Q: What volume of the unit cell has been measured for LuAsO4 (zircon, I41/amd, 24 atoms per cell)?
A: 301 Å³.

Task: give the experimental result for HoSnPd2 (Fm-3m, 16 atoms per cell, diffraction).
Answer: volume of the unit cell 301 Å³

Q: What volume of the unit cell has been measured for C7H6Cl2O3S (P-1, 38 atoms per cell, 180 K, diffraction)?
A: 471 Å³.

Q: What volume of the unit cell has been measured for MgZn2 (P63/mmc, 12 atoms per cell, X-ray diffraction)?
A: 202 Å³.